DFT results

The Ag 3d core level of chalcopyrite AgGaS2 [I-42d] (reference: silver, in space group 225) was studied in r2SCAN, where its binding energy with respect to the top of the valence band equals 367.26 eV, its core-level shift equals -1.04 eV, its initial-state contribution to the core-level shift equals -2.02 eV and its core-level shift due to final-state effects equals 0.97 eV.

Within r2SCAN with HSE06 band edges, Ta_Sr in Sr4Ta2O9 [P6_3/m] (2b (0, 0, 0)) (remark: From another starting structure this defect rearranged the whole cell, so a lower form exists, its energies are upper limits, and its levels may be wrong) is found to have a zero-phonon line for hole capture in charge state +2 of 4.21 eV, an E_rel (h⁺ capture at q = +2) of 0.81 eV, an average vibrational quantum for hole capture by a center of charge +2 of 82 meV, a lower limit of the Huang-Rhys parameter for hole capture at q = +2 of 9.9 and a photoluminescence peak energy for radiative recombination of a valence-band hole with the defect in charge state +2 of 3.40 eV.

SmNiAs [P-6m2] was studied in r2SCAN, where its nickel electric field gradient (Vzz) equals 5.20 ×10²¹ V/m², its asymmetry parameter of the electric field gradient at Ni equals 0.00, its abs(CQ) for Ni equals 20.4 MHz, its highest nuclear quadrupole resonance frequency of nickel equals 10.2 MHz, its arsenic electric field gradient (Vzz) equals -3.04 ×10²¹ V/m² and its asymmetry parameter of the electric field gradient at As equals 0.00.

KB6 [Pm-3m] was studied in r2SCAN, where its unscreened Drude plasma frequency ħω_p equals 4.57 eV, its lowest plasmon frequency equals 2.11 eV, its onset of interband transitions equals 0.36 eV, its energy width of the transparent range above the plasmon equals 0.97 eV, its −ε1/ε2 at 633 nm equals 2.4 and its solar energy absorption of an opaque layer equals 42 %.

Within r2SCAN+rVV10, C9H9N3O6RbS2V [P-1] is found to have a formation energy of -0.49 eV/atom.

10H-ZnS [P63mc] was studied in r2SCAN, where its electron Fröhlich coupling constant equals 0.533, its polaron binding energy for electrons equals 23 meV, its polaronic electron mass equals 0.22 m₀ and its average LO phonon energy equals 42 meV.

Within r2SCAN, M'-type LuTaO4 is found to have an average ε∞ of 4.403 and a long-wavelength refractive index n∞ averaged over polarisation directions of 2.098. As measured, it has an electronic permittivity of 4.18 (M'-type fergusonite, P2/a, ceramic, 300 K, infrared reflectivity fit).

V2CrMn [Fm-3m] was studied in r2SCAN, where its crystallographic density Dx equals 6.85 g/cm^3.

Within r2SCAN, MgAg8Au2 [C2/m] is found to have an unscreened Drude plasma frequency ħω_p of 7.49 eV, a smallest eigenvalue of the unscreened plasma frequency tensor of 7.38 eV, a −ε1/ε2 at 633 nm of 6.5, a solar energy absorption of an opaque layer of 12 %, a visible transmittance T_vis at a film thickness of 10 nm of 56 % and a hyperbolic bandwidth of 0.00 eV.

Within r2SCAN, Sc2Ru5P3 [Cmc2_1] is found to have a resistivity–mean free path product along the worst axis of 50.9 ×10⁻¹⁶ Ω m².

Within r2SCAN, Sc2CoNi5B4 [Cmmm] is found to have a N(E) within ~0.4 eV of EF of 0.466 states/eV per atom and a largest normal-mode wavenumber at the simulation cell's Brillouin-zone center of 695.3 cm^-1.

Within r2SCAN, Zr4CN [Imma] is found to have a compression modulus of 139 GPa.

Cu(IO3)(OH) [Pnma] was studied in r2SCAN+rVV10 shifted to the HSE06 gap, where its long-wavelength refractive index equals 1.99, its electronic contribution to the dielectric constant equals 3.96, its n(589 nm) equals 2.04, its static electronic birefringence equals 0.270, its double refraction for 589 nm light equals 0.297 and its Abbe number (νd) equals 27. When it is measured, the refractive index is 2.07 (salesite, at 589 nm, single value).

Within r2SCAN+U, Mn3Fe2V(PO4)6 [P1] is found to have a ΔE_hull of 68 meV/atom and a crystallographic density Dx of 3.47 g/cm^3.

Rb2Li14Sn3O14 [Immm] was studied in r2SCAN + SOC, where its valence-band spin-splitting energy equals 0.00 meV, its k-linear spin-splitting coefficient of the valence band equals 0.00 eV Å, its magnitude of the conduction-band spin splitting equals 0.00 meV and its spin-splitting strength α in the conduction band equals 0.00 eV Å.

Within PBEsol, ScAsTe [P4/nmm] is found to have a lowest optical-branch frequency at the BZ center (negative for an imaginary mode) of 70.45 cm^-1.

Within r2SCAN + SOC, p-type transport in AlF3 [Im-3] (remark: The holes are so heavy that they may hop rather than move in bands, which the calculation assumes) is found to have a (PF/τ)_max (300 K) of 28 ×10¹⁰ W/(m K² s), a (PF/τ)_max (600 K) of 37 ×10¹⁰ W/(m K² s) and a (PF/τ)_max (900 K) of 38 ×10¹⁰ W/(m K² s).

ScZr2Ni3 [P4/mmm] was studied in r2SCAN, where its unscreened Drude plasma frequency ħω_p equals 5.24 eV, its smallest eigenvalue of the unscreened plasma frequency tensor equals 4.37 eV, its lowest plasmon frequency equals 13.78 eV, its solar energy absorption of an opaque layer equals 42 %, its visible transmittance T_vis at a film thickness of 10 nm equals 36 % and its hyperbolic bandwidth equals 0.00 eV.

Within r2SCAN with HSE06 band edges, Y_Sr in Sr3O(CO4) [I4/mcm] (8h site at (0.18, 0.68, 0)) is found to have an unpaired-electron count n_unp at a net charge of +1 of 0.00, an unpaired-electron count n_unp at a net charge of 0 of 1 and an unpaired-electron count n_unp at a net charge of -1 of 0.00.

Within r2SCAN+rVV10 shifted to the HSE06 gap, PuTeCl [P2_1/m] is found to have a principal index of refraction at λ = 589 nm with vibration direction 43° from c of 2.61, a RI at 589 nm (vibration direction 36° from b) of 2.84 and a principal refractive index at 589 nm (9° from a) of 3.49.

amorphous 58.3SiO2·37.5MgO·4.2Al2O3 was studied in r2SCAN+rVV10 (remark: a learned potential made the glass), where its clamped-ion relative permittivity equals 2.45 and its relative permittivity εr (static) equals 6.37.

SbAs2Se6 [C2/c] was studied in r2SCAN+rVV10, from the optical spectrum, where its plasma frequency ωp of the free electrons equals 2.35 eV.

Within r2SCAN + SOC, C17H17BrO3 [P-1] is found to have a valence-band spin-splitting energy of 0.00 meV, a k-linear spin-splitting coefficient of the valence band of 0.00 eV Å, a magnitude of the conduction-band spin splitting of 0.00 meV and a spin-splitting strength α in the conduction band of 0.00 eV Å.

The (201) surface of MgIrSi [Pnma] was studied in r2SCAN, where its work function φ equals 4.09 eV.

Within r2SCAN, Sr2NbWN5 [Cmc2_1] is found to have a ΔE_hull of 21 meV/atom, a crystal binding energy relative to isolated atoms of 5.74 eV/atom, a crystallographic density Dx of 6.39 g/cm^3 and an E_form (SOC) of -1.076 eV/atom.

CsPaMoO6 [Imma] was studied in r2SCAN, where its formation energy equals -2.79 eV/atom.

Cd5(BO3)3F [Cm] was studied in r2SCAN shifted to the HSE06 gap, where its long-wavelength refractive index equals 1.80, its electronic contribution to the dielectric constant equals 3.24, its n(589 nm) equals 1.83, its static electronic birefringence equals 0.055, its double refraction for 589 nm light equals 0.061 and its Abbe number (νd) equals 41.

CdZnS2 [I-42d] was studied in r2SCAN, where its electronic contribution to the dielectric constant equals 5.49, its ionic permittivity equals 3.48, its RI equals 2.34, its optical anisotropy Δn equals 0.020, its sub-bandgap reflectance equals 0.161 and its electronic contribution to the polarizability equals 12.7 Å³ per formula unit.

Within r2SCAN, amorphous In52Ga23Sn19Zn6 oxide (remark: a learned potential made the glass) is found to have a DC dielectric constant of 14.976.

Mg5Pd2Au [Pbam] was studied in r2SCAN, where its palladium electric field gradient (Vzz) equals -1.02 ×10²¹ V/m², its abs(CQ) for Pd equals 16.3 MHz and its highest nuclear quadrupole resonance frequency of palladium equals 4.86 MHz.

Y_i in orthorhombic Y2W3O12 was studied in HSE06, where its (+3/+2) charge transition level above the VBM equals 3.37 eV and its (+3/+2) charge transition level below the CBM equals 2.79 eV.

Within HSE06, PdGaF6 [P-1] is found to have an electronic contribution to the dielectric constant of 2.84, a RI of 1.69, an optical anisotropy Δn of 0.065, a sub-bandgap reflectance of 0.065 and an electronic contribution to the polarizability of 8.75 Å³ per formula unit.